When monoclinic C3 Cd2 Li1 Ti6 in No. 8 is calculated with vdW-DF-C09 (remark: doubtful: it includes the strain energy of another functional's geometry), the ΔH_f is -0.58 eV/atom.

When TlH2PO3 in Pna21 is calculated with r2SCAN, the ΔH_f is -1.43 eV/atom.

We ran PET-OMat-S (machine-learned potential) on orthorhombic Hf2 Nb1 Rh6 Zn3 in No. 71 and found that its ΔH_f is -0.71 eV/atom.

We ran r2SCAN on Ba2ScPuO6 in P-1 and found that its ΔH_f is -3.38 eV/atom.

When monoclinic Eu2 Mg1 Mo1 O6 in No. 12 is calculated with r2SCAN, the ΔH_f is -2.93 eV/atom.

We ran r2SCAN on triclinic Al2 Be1 Mg1 N6 Si2 in No. 1 and found that its ΔH_f is -1.42 eV/atom.

When Ti3Co in I-42m is calculated with r2SCAN, the ΔH_f is -0.12 eV/atom.

We ran r2SCAN on tetragonal Ba2 In4 Sn1 Zn3 in No. 115 and found that its ΔH_f is -0.42 eV/atom.

When trigonal Al2 Co2 Ge1 in No. 164 is calculated with rMS-RPBEl, the ΔH_f is -0.41 eV/atom.

When gamma-InSe is calculated with AM05 (remark: it relaxed far from the starting structure), the ΔH_f is -0.51 eV/atom. In the lab, InSe (R3m) shows a formation enthalpy of -118 kJ/mol (rhombohedral, 298 K).

We ran r²SCAN+rVV10 on ZnIn2SnSb4 in I-42m and found that its ΔH_f is -0.14 eV/atom.

When tetragonal Au1 Ir2 Si2 in No. 139 is calculated with BEEF-vdW (remark: doubtful: it includes the strain energy of another functional's geometry), the ΔH_f is -0.44 eV/atom.

We ran SCAN+rVV10 on orthorhombic As2 Li1 Pd1 Sr2 in No. 51 (remark: doubtful: it includes the strain energy of another functional's geometry) and found that its ΔH_f is -1.08 eV/atom.

When Fe3Sb2 in C2/m is calculated with r²SCAN+rVV10, the ΔH_f is 0.04 eV/atom.

When orthorhombic N1 Ti1 W1 in No. 74 is calculated with PBEsol, the ΔH_f is -0.90 eV/atom.

We ran r2SCAN on Cu3Au-type PtCu3 and found that its ΔH_f is -0.16 eV/atom. Measurements on PtCu3 (Pm-3m) find a formation enthalpy of -43.2 kJ/mol.